Simulation summary

At the PET-OMAD-S+D3(BJ) (machine-learned potential) level, a two-dimensional (2D) nanosheet of BiSbTe₃ in R3m, #160 (1L) shows a cleavage energy E_cl of 0.75 J m-2. According to PW91, beta-tin Si has a DOS within ~0.2 eV of E_F of 0.358 states/eV per atom and a Fermi-surface average of v_F of 12.71 10⁵ m/s. According to PBEsol, vacancy-ordered double perovskite Cs₂PtCl₆ in Fm3̄m, #225 has a softest optical mode frequency at q = 0 (negative if unstable) of 49.17 cm^-1, a lattice thermal conductivity at 300 K, averaged over x, y and z of 0.487 W/m-K and a mean κ_lat of the monoisotopic crystal at T = 300 K of 0.483 W/m-K. According to r2SCAN+U, Li₂CrO₃ in Cmcm, #63 has a highest magnetic moment on any atom of 1.55 Bohr magnetons, a μ_0M of 0.00 T and a ferromagnetic stabilization energy relative to the lowest competing magnetic order of -2.4 meV per magnetic atom. According to r2SCAN, SrRh6As4 in P-6m2 has a magnetic moment per atom of 0.00 μB/atom. According to PBEsol, Al2AsSb in P-4m2 (at 3 GPa) has a softest optical mode frequency at q = 0 (negative if unstable) of 64.42 cm^-1, a lattice thermal conductivity at 300 K, averaged over x, y and z of 32.69 W/m-K, a κ_ph(300 K) perpendicular to the c axis of 34.35 W/m-K, a c-axis lattice thermal conductivity at 300 K of 29.37 W/m-K and a mean κ_lat of the monoisotopic crystal at T = 300 K of 33.20 W/m-K. At the optB86b-vdW level, SrSnSe₂ in Cc, #9 shows a magnetic moment per atom of 0.00 μB/atom. According to rVV10, a two-dimensional (2D) nanosheet of PbGeBr₂I₂ in P2/m, #10 (layer count 2) has a cleavage energy E_cl of 0.26 J m-2. According to RPBE, the (100) ThNi₄In surface in F4̄3m, #216 has an E_ad of O using RPBE of -0.53 eV. According to PET-OMAD-S+D3(BJ) (machine-learned potential), a sheet of W2S3Se in Pmn21 (1 layer) has a cleavage energy E_cl of 0.92 J m-2. According to r2SCAN+U, NiO in P-3m1 has a μ_0M of 0.00 T and a ferromagnetic stabilization energy relative to the lowest competing magnetic order of -105 meV per magnetic atom. At the r2SCAN level, NaAuO₂ in C2/m, #12 shows an E_form of -0.85 eV/atom. According to r2SCAN+rVV10, GeTe in Pnma, #62 has an effective hole mass m_h* along the direction of largest mass of 1.08 m_0, an energy separation between the highest and second-highest valence bands at the VBM k-point of 0.44 eV, a smallest vertical gap to the next band up among states near the conduction band edge of 1.31 eV, a minimum energy spacing between the highest and second-highest valence bands near the band edge of 0.24 eV and an averaged effective mass of the heavier carrier type (electron or hole) of 0.27 m_0. When GeTe (R3m) is measured, the hole mass is 0.3 m_e (2e+20 carriers per cm³, density-of-states). At the r2SCAN+rVV10 level, Hg₂UO₄ in C2/m, #12 shows a volumetric mass density of 10.97 g cm⁻³, an energy relative to competing phases of -23 meV atom⁻¹ and an atomisation energy per atom of 4.70 eV/atom. At the EAM (force field) level, gamma-TiCu in P4/nmm, #129 (+2% (001) biaxial strain) shows an average volume per atom of 15.0 Å3/atom. Measurements on unstrained TiCu (P4/nmm) find a volume of 14.22 Å³/atom (diffraction). At the r2SCAN level, the (110) BaSrPtBi surface in F4̄3m, #216 shows a WF of 3.47 eV. At the r2SCAN level, PdBi in P2₁/c, #14 shows a magnetic moment per atom of 0.00 μB/atom. At the r2SCAN+rVV10 level, La₄O₄Se₃ in Imm2, #44 (spin-unpolarized) shows a volumetric mass density of 6.15 g cm⁻³ and an atomisation energy per atom of 6.46 eV/atom. Measurements on La4O4Se3 (Amm2) find a density of 6.1 g/cm³ (single crystal, X-ray diffraction). According to r2SCAN+rVV10, KVCl₆ in C2/c, #15 has a calculated band gap E_g of 0.99 eV. At the r2SCAN+D3(BJ) level, zinc-blende AlAs in F4̄3m, #216 (+1.5% (110) biaxial strain) shows a softest optical mode frequency at q = 0 (negative if unstable) of 351.9 cm^-1. At the PBEsol level, CrB-type CaSi in Cmcm shows an electron-phonon resistivity at 300 K of 32.3 micro-ohm cm. In experiments on CaSi (Cmcm), the resistivity is 282 μΩ cm (polycrystal, 273 K). According to r2SCAN, Cu₂MnSi in I4/mmm, #139 has a volumetric mass density of 7.14 g cm⁻³, an energy relative to competing phases of 111 meV atom⁻¹, an atomisation energy per atom of 4.00 eV/atom and a Fermi-level density of states of 0.33 per eV per atom. At the LDA level, a neutral S-on-Se antisite in TiMoS2Se2 in P-6m2 (24-atom cell) (remark: doubtful) shows a DOS within ~0.4 eV of E_F of 0.368 states/eV per atom. According to r2SCAN, LiPdCu₄ in P4/mmm, #123 has a volumetric mass density of 8.44 g cm⁻³, an energy relative to competing phases of 5 meV atom⁻¹, an atomisation energy per atom of 3.68 eV/atom and a Fermi-level density of states of 0.27 per eV per atom. According to PBE force theorem, LaMn3Co9B6 in R3m (transition: Curie) has a Curie-Weiss temperature Θ_CW from force-theorem exchange parameters of -223 K. According to AFQMC on cohesion (with the RPA's size correction), anti-Ruddlesden-Popper Ca₄Sb₂O in I4/mmm, #139 has an AFQMC atomization energy per atom of 4.03 eV/atom and a relative correlation contribution to the cohesive energy of 37 %. At the r2SCAN+U level, ilmenite-type ZnMnO₃ shows a volumetric mass density of 5.72 g cm⁻³. According to PBE, HoAu₄ in P2₁/m, #11 has a volumetric mass density of 16.17 g cm⁻³, an energy relative to competing phases of 31 meV atom⁻¹ and a Fermi-level density of states of 0.39 per eV per atom. At the r2SCAN+rVV10 level, Tl₂Cu₃O₄ in Cmmm, #65 shows a shear modulus of 20.1 GPa and an elastic modulus of 54.2 GPa. At the r2SCAN+U level, MnFe₂O₂F₄ in P4̄2₁m, #113 shows a magnetic moment per atom of 0.00 μB/atom. According to DD-r2SCANH with spin-orbit coupling, SrS₂ in I4/mcm, #140 has a calculated band gap E_g of 2.97 eV. Experimentally, SrS2 (C2/c) has a band gap of 2.47 eV (nanostructure, diffuse reflectance). According to r2SCAN, Co₂IrPd₂ in P6₃/mmc, #194 has a volumetric mass density of 12.95 g cm⁻³, an energy relative to competing phases of 29 meV atom⁻¹, an atomisation energy per atom of 4.94 eV/atom and a Fermi-level density of states of 0.68 per eV per atom.